Experimentally, CrPt3 (Pm-3m) has an ordered moment of 2.88 μB (for Cr, polarized neutron diffraction). With rVV10, we obtain for L12 CrPt3 [Pm-3m] a density of states within about 0.2 eV of the Fermi energy of 1.287 states/eV per atom, a mean carrier speed at the Fermi energy of 2.736 10⁵ m/s, a DOS spin polarization near EF of 55.97 % and a largest single-site spin moment (m_max) of 2.772 μB.
Calculations on ZrNiCuZn [F-43m] (on the lattice of TiNiCuZn) with r2SCAN meta-GGA yield a density of states within about 0.2 eV of the Fermi energy of 0.703 states/eV per atom, a mean carrier speed at the Fermi energy of 3.577 10⁵ m/s, a largest single-site spin moment (m_max) of 0.000 μB, a directionally averaged bare plasma frequency of 4.496 eV and a ρ0λ averaged over transport directions of 9.757 10⁻¹⁶ Ω m².
With GGA-PBEsol, we obtain for orthorhombic Sn7C [Pmm2] (-0.75% uniaxial strain along [001]) a density of states within about 0.2 eV of the Fermi energy of 0.221 states/eV per atom, an E_strain of 0.213 meV atom⁻¹ and a uniaxial tensile stress (negative in compression) of -0.290 GPa.
Calculations on the (110) surface of BaSrAl2 [Cmcm] (8.8 Å film) with mBEEF yield a density of states within about 0.2 eV of the Fermi energy of 1.023 states/eV per atom.
Calculations on orthorhombic SrCuZn2Sn [Imm2] with r2SCAN meta-GGA yield a density of states within about 0.2 eV of the Fermi energy of 0.432 states/eV per atom, a directionally averaged bare plasma frequency of 5.647 eV and a ρ0λ averaged over transport directions of 12.29 10⁻¹⁶ Ω m².
With GGA-PBEsol, we obtain for the (11-20) facet of hexagonal ThCd2 [P6/mmm] (7.5 Å film) (remark: doubtful) a density of states within about 0.2 eV of the Fermi energy of 1.014 states/eV per atom.
Calculations on monoclinic Pd3Se4 [C2/m] (-1.5% uniaxial strain along [100], other dimensions held) with WC yield a density of states within about 0.2 eV of the Fermi energy of 0.459 states/eV per atom.
Calculations on rhombohedral TiSe2 [R-3m] (at 4 GPa) with HSE06+D3(BJ) yield a density of states within about 0.2 eV of the Fermi energy of 0.159 states/eV per atom and a mean carrier speed at the Fermi energy of 5.138 10⁵ m/s.
With vdW-DF3-opt2, we obtain for tetragonal Ru2NiCu [P4/mmm] a density of states within about 0.2 eV of the Fermi energy of 1.150 states/eV per atom and a mean carrier speed at the Fermi energy of 3.240 10⁵ m/s.
Calculations on BaCdAu2As2 [P-3m1] with DFT-LDA yield a density of states within about 0.2 eV of the Fermi energy of 0.331 states/eV per atom.
Calculations on trigonal Ge3S2Te4 [P3m1] (at 4 GPa) with vdW-DF3-opt2 yield a density of states within about 0.2 eV of the Fermi energy of 0.590 states/eV per atom.
With SCAN, we obtain for monoclinic AgAl7 [C2/m] a density of states within about 0.2 eV of the Fermi energy of 0.359 states/eV per atom.
Calculations on rhombohedral SrAg4Sb2 [R-3m] with SCAN+rVV10 yield a density of states within about 0.2 eV of the Fermi energy of 0.142 states/eV per atom.
With vdW-DF3-opt1, we obtain for monoclinic Au3Ni4In2 [C2/m] a density of states within about 0.2 eV of the Fermi energy of 0.512 states/eV per atom.
With DFT-LDA, we obtain for tetragonal CaNiO2 [P4/mmm] a density of states within about 0.2 eV of the Fermi energy of 0.703 states/eV per atom and a DOS spin polarization near EF of -43.56 %.
Calculations on tetragonal ScHfIr2 [I4/mmm] with BEEF-vdW yield a density of states within about 0.2 eV of the Fermi energy of 0.487 states/eV per atom and a mean carrier speed at the Fermi energy of 5.371 10⁵ m/s.
With DFT-LDA, we obtain for tetragonal VNb2 [I4/mmm] (on the lattice of VMo2) a density of states within about 0.2 eV of the Fermi energy of 1.373 states/eV per atom and a mean carrier speed at the Fermi energy of 4.391 10⁵ m/s.
Calculations on D019 Ti3In [P63/mmc] with HSE06 hybrid DFT yield a density of states within about 0.2 eV of the Fermi energy of 0.479 states/eV per atom.
Calculations on Ti6GeSi2 [P-62m] with TM yield a density of states within about 0.2 eV of the Fermi energy of 0.591 states/eV per atom.
With GGA-PBEsol, we obtain for rhombohedral NbB3 [R-3m] (on the lattice of MoB3) a density of states within about 0.2 eV of the Fermi energy of 0.412 states/eV per atom.
Calculations on hexagonal LaPdAs [P63/mmc] with rev-vdW-DF2 yield a density of states within about 0.2 eV of the Fermi energy of 0.440 states/eV per atom.
With r2SCAN meta-GGA, we obtain for trigonal BaScHg2Al2 [P-3m1] a density of states within about 0.2 eV of the Fermi energy of 0.439 states/eV per atom.
With AM05, we obtain for tetragonal AgCu2Cl4 [P-42m] (at 4 GPa) (remark: doubtful: the average over energy may be far from the value at the Fermi level itself, and can even change the other way) a density of states within about 0.2 eV of the Fermi energy of 0.980 states/eV per atom.
With rSCAN, we obtain for cubic K2ZrTaN6 [Fm-3m] a density of states within about 0.2 eV of the Fermi energy of 1.192 states/eV per atom.